Ta2MnB2 (space group P4/mbm) | DFT-r2SCAN | E_f -0.70 eV/atom
Y5In3S (space group P63/mcm) | DFT-r2SCAN | crystallographic density Dx 5.65 g cm⁻³
Sc6Sn2O (space group P-3m1) | DFT-r2SCAN | mean Bader charge on scandium atoms 1.07 e | mean Bader charge on tin atoms -2.41 e | mean Bader charge on oxygen atoms -1.56 e
K4Mo2O6S2·3H2O (space group C2/c), (10-1) surface, ending in K over S | DFT-r2SCAN | occupied surface-state energy relative to the VBM 0.20 eV | mean of the two principal surface stresses (tension positive) 0.2 N/m
SrPt2GaAl(100) slab (space group I-4m2), 8.4 Å film | TM (remark: doubtful: it includes the strain energy of another functional's geometry) | specific surface energy 1.29 J/m2
SrCaTeSe (space group R3m), F atom occupying a Se lattice site (FSe), in the growth that favours it most | r2SCAN+rVV10 with HSE06 band edges | defect formation energy at the valence band maximum (q = +1) -0.86 eV
Fe5Pt4Ni4 (space group I4/m) | EAM (force field) | average volume per atom 11.9 Å3/atom
LaCoNi (space group P-6m2) | r2SCAN + spin-orbit coupling | MCA energy 0.13 meV per magnetic atom
LaBiCu2O2S2 (space group P4mm), N atom occupying a S lattice site (NS), site 1a at 0 0 0.51 | r2SCAN with HSE06 band edges | transition level ε(0/+) measured from the VBM 0.50 eV | transition level ε(0/+) measured down from the CBM 0.92 eV | transition level ε(-/0) measured from the VBM 0.70 eV | transition level ε(-/0) measured down from the CBM 0.72 eV
Ta2CSeS (space group P3m1) | r2SCAN+rVV10 | layer exfoliation energy 26.0 meV Å⁻² | energy of exfoliation 49 meV atom⁻¹ | monolayer DOS at EF 0.20 per eV per atom | electrostatic potential step across the monolayer 0.59 eV | monolayer thickness t (top to bottom atomic plane) 5.72 angstrom
Li4Sr3Si2N6 (space group C2/m) | DFT-r2SCAN | B/G 1.47 | longitudinal sound velocity 6.93 km s⁻¹ | shear-wave speed cs 4.14 km s⁻¹ | vm 4.58 km s⁻¹ | Debye temperature 593 K | glass limit of κ_lat 1.6 W/mK
Cd2STe (space group P-4m2) | B3LYP | calculated band gap 1.57 eV
K3Sc3PaS8 (space group R-3m) | r2SCAN+rVV10 | electron effective mass in the ab plane 0.99 m_0 | electron effective mass along the c axis 0.98 m_0
La2Mn2O3Te2 (space group I4/mmm), -0.8% biaxial strain in the (100) plane | DFT-HSE06 | min. optical phonon freq. at Γ (imag. as negative) 63.22 1/cm
MgMoF5 (space group C2/c) | r2SCAN+U (remark: has imaginary modes; without LO-TO splitting) | maximum zone-center phonon frequency (no LO-TO splitting) 639 1/cm
BaSeBr (space group Immm) | DFT-HSE06 | average volume per atom 37.1 Å3/atom
Y6O5F8 (space group P21212) | DFT-r2SCAN | mean Bader charge on yttrium atoms 2.31 e | mean Bader charge on oxygen atoms -1.43 e | mean Bader charge on fluorine atoms -0.84 e
Ba2Cu2CoO2S2 (space group I4/mmm) | DFT-r2SCAN | cv at 298 K 0.370 J g⁻¹ K⁻¹
Mg3SbN (space group Pm-3m) | AMSET without the carriers' screening of phonons (r2SCAN's bands fitted to HSE06's, with spin-orbit coupling) | μp at 600 K from AMSET 40 cm² V⁻¹ s⁻¹ | peak thermoelectric power factor (PF) for holes calculated with AMSET at 600 K 9.4 μW/(cm K²) | AMSET-predicted Seebeck coefficient α at nh = 10¹⁹ cm⁻³ and T = 600 K 305 μV/K | peak p-type ZT at 600 K with an assumed lattice thermal conductivity 0.39 | AMSET hole mobility along the second-best axis at 600 K 40 cm² V⁻¹ s⁻¹ | polar optical phonon scattering rate of holes in the pure crystal at 600 K 111.5 per ps
LaAgZnF6 (space group P42nm) | r2SCAN shifted to the HSE06 gap | ordinary index no at 589 nm (E ⊥ c) 1.53 | refractive index nc at 589 nm 1.57
matlockite (PbClF) (space group P4/nmm), electrons | r2SCAN + spin-orbit coupling | maximum power factor divided by relaxation time at 300 K with a Seebeck coefficient magnitude of at least 100 μV/K 3.1 ×10¹⁰ W/(m K² s) | maximum power factor divided by relaxation time at 600 K with a Seebeck coefficient magnitude of at least 100 μV/K 27 ×10¹⁰ W/(m K² s)
C22H30N2O12 (space group P-1) | r2SCAN+rVV10 | average volume per atom 8.3 Å3/atom
C18H14N2O (space group C2/c) | r2SCAN + spin-orbit coupling | spin splitting of the valence band 0.00 meV | VB spin-splitting coefficient α 0.00 eV Å | spin splitting of the conduction band 0.00 meV | coefficient α of the linear-in-k spin splitting in the conduction band 0.00 eV Å
Na4Au2SbP (space group Amm2) | DFT-r2SCAN | mh* along a 0.21 m_0 | hole effective mass along the b axis 0.84 m_0 | m*h,∥c 1.3 m_0
La2ScGa (space group P21/m) | DFT-r2SCAN | plasma energy ħω_p 1.87 eV | Fermi velocity vF (rms) 2.33 ×10⁵ m/s | bulk resistivity × electron mean free path 36.1 ×10⁻¹⁶ Ω m² | minimum plasma frequency 1.42 eV | maximum Drude plasma frequency 2.08 eV | best-axis ρλ 30.1 ×10⁻¹⁶ Ω m²
Cd2Hg2SeTe3 (space group R3m) | DFT-HSE06 | calculated minimum vertical band gap 0.217 eV
ilmenite-type magnesium metastannate | DFT-r2SCAN | average volume per atom 11.3 Å3/atom
Mg4Pt2Ag (space group I4/mmm) | DFT-r2SCAN | crystallographic density Dx 8.34 g cm⁻³ | energy above the convex hull of competing phases 52 meV atom⁻¹ | cohesive energy 3.61 eV/atom | DOS at the Fermi level 0.33 per eV per atom
strontium metatantalate (SrTa2O6) (space group P-31m) | DFT-PBEsol | average volume per atom 14.3 Å3/atom [experiment: SrTa2O6 (Pnma): volume = 13.12 Å³/atom (diffraction)]
SnIrSe (space group P21/c) | DFT-r2SCAN | Sn RMS displacement per axis at 0 K 0.033 angstrom | Ir RMS displacement per axis at 0 K 0.027 angstrom | Se RMS displacement per axis at 0 K 0.035 angstrom
yttrium tetraboride (YB4) (space group P4/mbm), Lu atom occupying an Y lattice site (LuY), 1 in 8 | optB88-vdW | density of states within about 0.4 eV of the Fermi energy 0.116 states/eV per atom
Cu2CdSnTe4 (space group I-42m) | r2SCAN+rVV10 with HSE06 band edges | p-type doping limit above the VBM -0.05 eV | n-type pinning energy below the conduction band minimum 0.28 eV